Calculated properties

| Compound | Space group | System | Functional | Remark | Result | experiment |
|---|---|---|---|---|---|---|
| CsBiNb2O7 | Pmc21 | S substituting for O (site 4 of 4), 7.14% S | DFT-HSE06 | - | computed largest energy gap near the Fermi level 2.462 eV; computed HOMO-LUMO energy gap ΔE$_{HL}$ 2.462 eV | - |
| zinc-blende InP | No. 216 | - | DFT-HSE06 | - | computed largest energy gap near the Fermi level 1.379 eV; computed HOMO-LUMO energy gap ΔE$_{HL}$ 1.379 eV | band gap = 1.3 eV (sphalerite) |
| stannite Cu2ZnGeS4 | I-42m | Ti substituting for Ge, 1 in 4 | r²SCAN+D3(BJ)-ATM | - | computed largest energy gap near the Fermi level 0.810 eV; computed HOMO-LUMO energy gap ΔE$_{HL}$ 0.810 eV | undoped Cu2ZnGeS4 (stannite, I-42m): band gap = 2.25 eV (300 K, direct) |
| SrRuOsO6 | P312 | N substituting for O, 16.7% N | evGW0@r²SCAN | doubtful | computed largest energy gap near the Fermi level 0.747 eV; computed HOMO-LUMO energy gap ΔE$_{HL}$ 0.747 eV | - |
| Ba$_{2}$WO$_{5}$ | No. 62 | - | DFT-HSE06 | - | computed largest energy gap near the Fermi level 4.310 eV; computed HOMO-LUMO energy gap ΔE$_{HL}$ 4.310 eV | band gap = 3.9 eV (powder, UV-vis diffuse reflectance) |
| LiOH | No. 129 | - | HSE06+D3 | - | computed largest energy gap near the Fermi level 6.211 eV; computed HOMO-LUMO energy gap ΔE$_{HL}$ 6.211 eV | - |
| ordered InP$_{0.8}$Sb$_{0.2}$ | No. 8 | neutral native Sb interstitial, supercell of 30 atoms | r²SCAN+D3(BJ) | - | computed largest energy gap near the Fermi level 0.502 eV; computed HOMO-LUMO energy gap ΔE$_{HL}$ 0.000 eV | - |
| PbCd4S3Se2 | C2/m | Mn substituting for Cd (next to 3 S and 3 Se), 1 in 12 | DFT-HSE06 | - | computed largest energy gap near the Fermi level 1.070 eV; computed HOMO-LUMO energy gap ΔE$_{HL}$ 1.070 eV; total magnetic moment per cell 5 Bohr magnetons; largest local magnetic moment (spin contribution) 4.599 Bohr magnetons | - |
| ordered PbZr$_{0.5}$Ti$_{0.5}$O$_{3}$ | No. 160 | - | DFT-HSE06 | - | computed largest energy gap near the Fermi level 3.893 eV; computed HOMO-LUMO energy gap ΔE$_{HL}$ 3.893 eV | - |
| Ta2O5 | Pmmn | - | DFT-r2SCAN | - | computed largest energy gap near the Fermi level 2.861 eV; computed HOMO-LUMO energy gap ΔE$_{HL}$ 2.861 eV | Ta2O5 (phase not stated): band gap = 4.0 eV |
| scheelite-type YVO$_{4}$ | - | Te at the Y position, 1/4 substitution | rMS-RPBEl | doubtful | computed largest energy gap near the Fermi level 1.816 eV | undoped YVO4 (zircon, I41/amd): band gap = 3.8 eV (single crystal, optical absorption and reflectance) |
| Ba$_{3}$WO$_{6}$ | No. 12 | - | HISS | - | computed largest energy gap near the Fermi level 4.709 eV; computed HOMO-LUMO energy gap ΔE$_{HL}$ 4.709 eV | - |
| Li$_{4}$ZnN$_{2}$ | No. 166 | neutral O interstitial, supercell of 28 atoms | DFT-HSE06 | - | computed largest energy gap near the Fermi level 2.013 eV; computed HOMO-LUMO energy gap ΔE$_{HL}$ 2.013 eV | - |
| SnGe3O8 | P2/m | - | HISS | - | computed largest energy gap near the Fermi level 4.899 eV; computed HOMO-LUMO energy gap ΔE$_{HL}$ 4.899 eV | - |
| delafossite AgAlO$_{2}$ | No. 166 | Ni at the Al position, 25% Ni-doped | DFT-HSE06 | - | computed largest energy gap near the Fermi level 1.687 eV; computed HOMO-LUMO energy gap ΔE$_{HL}$ 0.000 eV; total magnetic moment per cell 1 Bohr magnetons; largest local magnetic moment (spin contribution) 1.240 Bohr magnetons | undoped AgAlO2 (3-layer polytype, R-3m): band gap = 3.2 eV (powder, diffuse reflectance) |
| ordered SnSi$_{1.5}$Ge$_{1.5}$C | No. 5 | - | M05-2X | - | computed largest energy gap near the Fermi level 2.479 eV; computed HOMO-LUMO energy gap ΔE$_{HL}$ 2.479 eV | - |
| Ge8S3Se5 | P1 | - | evGW0@r²SCAN | - | computed largest energy gap near the Fermi level 1.456 eV; computed HOMO-LUMO energy gap ΔE$_{HL}$ 1.456 eV | - |
| wurtzite CdTe | - | S at the Te position, 1/18 substitution | DD-r²SCANH | - | computed largest energy gap near the Fermi level 1.884 eV; computed HOMO-LUMO energy gap ΔE$_{HL}$ 1.884 eV | CdTe (P63mc): band gap = 1.47 eV (film, UV-Vis absorption) |
| γ-TeO$_{2}$ | - | As at the O position (next to 1 Te), 1/16 substitution | r²SCAN+D3(BJ) | doubtful | computed largest energy gap near the Fermi level 1.156 eV | undoped TeO2 (P43212): band gap = 3.69 eV (powder, 295 K, diffuse reflectance) |
| ordered Mg$_{0.75}$Hg$_{0.25}$S | No. 31 | I at the S position (site 1 of 3), 1/16 substitution | DFT-HSE06 | - | computed largest energy gap near the Fermi level 2.490 eV; computed HOMO-LUMO energy gap ΔE$_{HL}$ 0.000 eV | - |
| LiSr$_{3}$TaO$_{6}$ | No. 167 | neutral O vacancy, supercell of 44 atoms | DFT-HSE06 | - | computed largest energy gap near the Fermi level 3.643 eV; computed HOMO-LUMO energy gap ΔE$_{HL}$ 1.608 eV | - |
| ordered Mg$_{0.4}$Zn$_{0.6}$Se$_{0.4}$Te$_{0.6}$ | No. 8 | In at the Zn position (site 1 of 3), 1/9 substitution | HISS | - | computed largest energy gap near the Fermi level 1.750 eV; computed HOMO-LUMO energy gap ΔE$_{HL}$ 0.000 eV | - |
| CsAg3F6 | P1 | neutral F vacancy (site 5 of 6), 30-atom cell | DFT-PBEsol | - | computed largest energy gap near the Fermi level 1.200 eV; computed HOMO-LUMO energy gap ΔE$_{HL}$ 0.000 eV | - |
| wurtzite-stannite Cu$_{2}$CdSiS$_{4}$ | - | Ta at the Cd position, 1/4 substitution | DFT-PBEsol | - | computed largest energy gap near the Fermi level 0.853 eV; computed HOMO-LUMO energy gap ΔE$_{HL}$ 0.000 eV | undoped Cu2CdSiS4 (orthorhombic, Pmn21): band gap = 2.45 eV |